We ran r²SCAN on Y6InAl2 (Immm) and found that its worst-axis ρ0λ is 61.2 ×10⁻¹⁶ Ω m².

When NaTiSnCl6 (C2/c) is calculated with r2SCAN+U+rVV10, the mean Na Bader volume is 8.7 Å3, the mean Ti Bader volume is 9.6 Å3, the mean Sn Bader volume is 22.5 Å3 and the mean Cl Bader volume is 31.1 Å3.

When Ni2Zn3Sn2 (P6_3/mmc) is calculated with r²SCAN, the Im ε_inter at ħω = 3 eV is 14 and the Im ε_inter at ħω = 5 eV is 8.1.

We ran r²SCAN on SnGe4SiN8 (I-4) and found that its bulk elastic modulus is 201 GPa.

We ran PET-OMAD-S (machine-learned potential) on WIrCu4 (F-43m) and found that its bulk elastic modulus is 238 GPa.

We ran r²SCAN on Ti3RhIr2 (Cmmm) and found that its average partial charge on titanium by Bader partitioning is 1.51 e, its average partial charge on rhodium by Bader partitioning is -1.27 e and its average partial charge on iridium by Bader partitioning is -1.63 e.

We ran PBEsol+DMFT at 600 K with a fixed double counting on MgCr2Si2 (I4/mmm) (double counting: fixed, bands: pbesol, kelvin: 600) and found that its magnetic-ion share of the DMFT DOS at the gap edge where that share is smaller (0 if gapless or if a wide band sets the gap) is 0.00 %.

We ran r²SCAN on osbornite (TiN) and found that its work of adhesion to GaN(10−10) (r2SCAN) is 1.36 J/m^2.

We ran r2SCAN+rVV10 on Ge3S2Te4 (P3m1) (at 3 GPa) and found that its ΔV/V0 is -7.863 %.

When dipotassium rhodizonate (KC3O3) is calculated with r²SCAN, the effective mass of electrons along the crystallographic c axis is 3.8 m₀, the me*[100] is 5.6 m₀ and the me* along b is 5.8 m₀.

We ran r2SCAN+SOC on EuReH9 (P6_3/mmc) and found that its orbital moment per Re atom (M ∥ c) is -0.004 μ_B and its orbital moment of Re for a-axis magnetisation is -0.004 μ_B.

We ran r²SCAN on Sr4Rh3C5 (C2/m) and found that its mean Sr Bader volume is 19.2 Å3, its mean Rh Bader volume is 24.9 Å3 and its mean C Bader volume is 15.3 Å3.

We ran HSE on PbInBr3 (P2_1/m) and found that its theoretical bandgap is 2.71 eV.

We ran GGA-PBEsol on YScAlN3 (P3m1) (-2% uniaxial strain along [0001]) and found that its lowest optical phonon frequency at Γ (imaginary shown as negative) is 155.6 cm⁻¹, its direction-averaged lattice contribution to the thermal conductivity at room temperature is 9.268 W m-1 K-1, its κL (⊥ c, 300 K) is 9.463 W m-1 K-1, its c-axis component of the lattice thermal conductivity tensor at room temperature is 8.879 W m-1 K-1 and its average lattice thermal conductivity of the isotopically pure crystal at room temperature is 9.269 W m-1 K-1.

We ran r2SCAN with HSE06 band edges on a substitutional Li impurity at the Ca site in SrCa5S6 (C2/m) (site 4g at 0 0.33 0) and found that its (0/-1) CTL above the VBM is 0.46 eV and its (0/-1) CTL below the CBM is 2.96 eV.

When Ca2LaS3 (Immm) is calculated with r²SCAN, the NN Ca–S separation is 2.83 angstrom and the NN La–S separation is 2.89 angstrom.

We ran r2SCAN+U+rVV10 on NiMnI4 (R-3m) and found that its Ni local moment is -1.53 μ_B and its Mn local moment is 4.61 μ_B.

When Ni5CoSe12 (C2/m) is calculated with r2SCAN+rVV10, the Ni 3d partial density of states at the Fermi level per eV per Ni atom is 0.25, the Co 3d partial density of states at the Fermi level per eV per Co atom is 0.24 and the Se 4p partial density of states at the Fermi level per eV per Se atom is 0.29.

We ran r²SCAN on CuZnCr4Se8 (F-43m) and found that its Cu local moment is -0.16 μ_B and its Cr local moment is 2.90 μ_B. Measurements on Cu0.5Zn0.5Cr2Se4 (alloy, Fd-3m) find an ordered moment of 2.49 μB (for Cr, low-temperature neutron diffraction).

We ran r²SCAN on AcAg4Cd2 (I4/mmm) and found that its Cd 4d electron count per atom (filled states) is 10 and its centroid of the occupied Cd 4d PDOS (EF = 0) is -9.23 eV.

We ran r²SCAN on the (100) surface of SmCu4Ag (F-43m) (ending in half a plane of Ag over 2 Cu) and found that its displacement of surface silver atoms away from the middle of the slab is -0.26 angstrom.

We ran r²SCAN on Sr2ZnS3 (Pnma) (at 300 K) and found that its cubic anharmonic force as a percentage of the harmonic force at classical thermal displacements is 20, its percent 4-phonon contribution to τ⁻¹ of heat-carrying phonons is 7 and its percentage of lattice thermal conductivity from wave-like tunnelling is 9.

We ran r²SCAN on Mg5Pd6Cu (Immm) and found that its NN Pd–Cu separation is 2.67 angstrom and its NN Mg–Pd separation is 2.68 angstrom.

We ran r2SCAN+rVV10 on VSe5 (P-1) (no spin) and found that its ΔHf is -0.38 eV per atom.

We ran r²SCAN on Y2SiO5 (Pnma) (remark: without LO-TO splitting) and found that its highest-frequency Γ mode without LO–TO splitting is 992 cm⁻¹. As measured, Y2SiO5 (C2/c) has a highest zone-centre phonon of 970.5 cm⁻¹ (infrared generalized ellipsometry).

We ran r2SCAN+U on AgZnFeF6 (P-31c) and found that its maximum spin moment within an atomic sphere is 4.08 μ_B.

We ran r²SCAN on Zr6FeSi2 (P-62m) and found that its principal component of the electric field gradient at the iron site is 2.81 ×10²¹ V/m², its Fe quadrupolar asymmetry parameter ηQ is 0.00, its principal component of the electric field gradient at the silicon site is 1.82 ×10²¹ V/m² and its Si quadrupolar asymmetry parameter ηQ is 0.00.

We ran r2SCAN with HSE06 band edges on a substitutional O impurity at the N site in Zn4P6N12S (I-43m) and found that its (+1/-1) CTL above the VBM is 4.07 eV and its (+1/-1) CTL below the CBM is 1.75 eV.

We ran r²SCAN on SrScGa (P4/nmm) and found that its E_above_hull is 8 meV/atom, its atomization energy per atom is 3.35 eV per atom and its mass density is 3.91 g/cc.

We ran HSE on Zn3CoFe8O16 (P-4m2) and found that its largest absolute integrated magnetization in any Fe atomic sphere is 4.06 μ_B, its largest absolute integrated magnetization in any Co atomic sphere is 2.46 μ_B and its largest absolute integrated magnetization in any O atomic sphere is 0.30 μ_B.

We ran DD-r2SCANH+SOC on MgZnSiO4 (Imma) and found that its theoretical lowest direct band-gap energy E_dir is 6.594 eV.

When MgSc2Ta3N6 (C2/m) is calculated with r²SCAN, the cell volume per atom is 10.7 Å³/atom.